SrAgSCl (space group P4/nmm), +2.4% uniaxial strain along [001] by r2SCAN+D3(BJ)-ATM → V/N 22.9 Å³/atom
CsPbBiCl6 (space group P312) by PET-OMat-S (machine-learned potential) → V/N 40.6 Å³/atom
cadmium zinc sulfide (CdZn5S6) (space group R3, rhombohedral), +1.5% uniaxial deformation along [11-20] by PET-OMat-S+D3(BJ) (machine-learned potential) → V/N 20.5 Å³/atom
Mg-Zn-Ga compound Mg3Zn2Ga4 (space group C2/m, monoclinic) by r2SCAN → V/N 17.9 Å³/atom
TiNbVBi (space group I4/mmm), -0.5% biaxial strain in the (100) plane by PET-OMAD-S (machine-learned potential) → V/N 17.8 Å³/atom
LiLa2AuO2Te2 (space group P-4m2, tetragonal) by SevenNet-0 (machine-learned potential) → V/N 22.3 Å³/atom
Ga7AlN4P4 (space group P3m1, trigonal) by PET-OMat-S (machine-learned potential) → V/N 16.1 Å³/atom
MnCoZn4 (space group C2/m) by r2SCAN → V/N 13.3 Å³/atom
double perovskite Sr2LuRuO6 by r2SCAN → V/N 13.3 Å³/atom; vs experimental value: volume = 13.36 Å³/atom (diffraction)
Cr-Au compound CrAu2 (space group Pnma, orthorhombic) by MACE-MPA-0 (machine-learned potential) (remark: not the ground state) → V/N 17.3 Å³/atom
barium strontium germanide (BaSrGe) (space group F-43m, cubic) by PET-MAD-S 1.6 (machine-learned potential) → V/N 39.9 Å³/atom
Sr3RhCmO6 (space group R-3c, rhombohedral) by r2SCAN → V/N 14.5 Å³/atom
Sc6Ge2N (space group Fm-3m, cubic) by BEEF-vdW → V/N 18.6 Å³/atom
CsKClI (space group R3m, rhombohedral) by LDA → V/N 37.8 Å³/atom
Mo-Pt compound MoPt2 (space group Immm, orthorhombic), -1% (010) biaxial strain by SevenNet-l3i5 (machine-learned potential) → V/N 15.4 Å³/atom; vs experimental value: unstrained MoPt2 (Immm): volume = 15.06 Å³/atom (diffraction)
cadmium orthosilicate (space group I4/mmm, tetragonal) by r2SCAN → V/N 10.4 Å³/atom